Task: estimate the r²SCAN result for Zr3Os3AlSi2 (P-62m, #189).
Answer: formation energy from the elements -0.83 eV atom⁻¹

Q: What does r²SCAN give for V9Ir3Si4 (P-4m2, #115)?
A: The formation energy from the elements is -0.61 eV atom⁻¹.

Task: estimate the r2SCAN+U result for SrMnIrO6 (P312).
Answer: formation energy from the elements -1.81 eV atom⁻¹

Q: What does r2SCAN+rVV10 give for ErOI (P4/nmm, #129)?
A: The formation energy from the elements is -3.09 eV atom⁻¹.

Q: What does r²SCAN give for Ag2CuTaSe4 (P-42m, #111)?
A: The formation energy from the elements is -0.54 eV atom⁻¹.

Task: estimate the r²SCAN result for AgPO3 (P21/c, #14).
Answer: formation energy from the elements -1.67 eV atom⁻¹

Q: What does HSE06 give for Rb2Eu2OTe2 (I4/mmm, #139)?
A: The formation energy from the elements is -1.79 eV atom⁻¹.

Task: estimate the r2SCAN+rVV10 result for HgZnGeSe4 (I-4).
Answer: formation energy from the elements -0.43 eV atom⁻¹

Task: estimate the r²SCAN result for Lu2AgF7 (Cmc21, #36).
Answer: formation energy from the elements -3.70 eV atom⁻¹

Q: What does r²SCAN give for Rh2IrZnAl2 (Amm2, #38)?
A: The formation energy from the elements is -0.93 eV atom⁻¹.

Q: What does PET-OMat-S (machine-learned potential) give for TaWMo (P3m1, #156)?
A: The formation energy from the elements is -0.10 eV atom⁻¹.

Task: estimate the SevenNet-l3i5+D3(BJ) (machine-learned potential) result for ScYAl2N4 (P4mm).
Answer: formation energy from the elements -1.46 eV atom⁻¹

Task: estimate the r²SCAN result for YCuTe2 (Pnma, #62).
Answer: formation energy from the elements -1.05 eV atom⁻¹

Task: estimate the r2SCAN+rVV10 result for TlCu2I3 (Cmcm, #63).
Answer: formation energy from the elements -0.35 eV atom⁻¹

Task: estimate the r²SCAN result for ZnSi4P4Br2 (R-3m, #166).
Answer: formation energy from the elements -0.38 eV atom⁻¹

Task: estimate the PBEsol result for CrNbS4 (Cmmm).
Answer: formation energy from the elements -0.76 eV atom⁻¹

Task: estimate the r²SCAN result for ordered Ba0.5Sr0.5ZrO3 (Cmcm, #63).
Answer: formation energy from the elements -3.58 eV atom⁻¹

Task: estimate the PBEsol result for Tl4BSe3Br (R3m, #160).
Answer: formation energy from the elements -0.34 eV atom⁻¹

Q: What does r2SCAN+U+rVV10 give for Mn3TeCl4 (P3m1, #156)?
A: The formation energy from the elements is -1.31 eV atom⁻¹.

Task: estimate the r2SCAN+rVV10 result for Cs3ScGe3Cl12 (R3m, #160).
Answer: formation energy from the elements -1.76 eV atom⁻¹

Task: estimate the r²SCAN result for Ho2NiSn6 (Cmmm, #65).
Answer: formation energy from the elements -0.47 eV atom⁻¹

Q: What does r²SCAN give for BaLa2MgO5 (I4/mcm, #140)?
A: The formation energy from the elements is -3.30 eV atom⁻¹.

Task: estimate the AM05 result for Sn3Se2Te (P-3m1, #164) (remark: doubtful: it includes the strain energy of another functional's geometry).
Answer: formation energy from the elements -0.40 eV atom⁻¹

Task: estimate the HSE06+D3 result for Cd2SBr2 (R-3m).
Answer: formation energy from the elements -0.87 eV atom⁻¹

Q: What does PET-OMat-S (machine-learned potential) give for ordered Hf0.5Zr0.5C (P4/mmm, #123)?
A: The formation energy from the elements is -0.96 eV atom⁻¹.

Q: What does r²SCAN give for ScCu2Si2 (I4/mmm, #139)?
A: The formation energy from the elements is -0.53 eV atom⁻¹.

Q: What does r2SCAN+rVV10 give for BiTeCl (Pnma)?
A: The formation energy from the elements is -0.64 eV atom⁻¹.
As measured, BiTeCl (P63mc) has a formation enthalpy of -165 kJ/mol (at 298 K, from vapour pressures).

Task: estimate the HSE06 result for monoclinic perovskite BiMnO3 (C2/c, #15).
Answer: formation energy from the elements -1.47 eV atom⁻¹

Q: What does r²SCAN give for Ta3SnH2 (Ama2, #40)?
A: The formation energy from the elements is -0.12 eV atom⁻¹.

Task: estimate the r²SCAN result for SrNi3Pd2Si3 (Cmcm, #63) (non-spin-polarized).
Answer: formation energy from the elements -0.60 eV atom⁻¹

Q: What does r²SCAN give for TiBeB4 (P6/mmm, #191)?
A: The formation energy from the elements is -0.39 eV atom⁻¹.

Q: What does r²SCAN give for NiMn2Cr2Se6 (R-3, #148)?
A: The formation energy from the elements is -0.77 eV atom⁻¹.